First-principles data

compound; symmetry; theory; K0 [GPa]; observed
LaAuGa4; P21/m; r2SCAN; 77; -
magnesium metasilicate ilmenite; -; LAK; 214; bulk modulus = 212 GPa (ilmenite, Brillouin scattering)
nickel tantalate; Pbcn; r2SCAN+U; 172; -
FeCo5Al6; Cmmm; r2SCAN; 197; -
Sr2Ca4Bi3O2; I4/mmm; r2SCAN+rVV10; 47; -
MgHfZnIn; Pmmm; r2SCAN; 88; -
LaTl5S4; C2/m; PET-OMat-S (machine-learned potential); 13; -
Sc4Mg3Ru; P4/mmm; r2SCAN; 62; -
Na2CoFeO6; C2/m; r2SCAN; 122; -
Hf3Fe2Cu; P4/mmm; r2SCAN; 138; -
Nb2B2C; P-6m2; r2SCAN; 301; -
AuIn31Te16Se32; Cm; r2SCAN+rVV10; 18; -
CaZnPt2O6; Cmmm; r2SCAN; 190; -
TiTa2Se4; C2/m; r2SCAN+rVV10; 99; -
MoPtAl; Cmmm; PBEsol; 212; -
BaTb2ZnO5; Pnma; r2SCAN; 140; -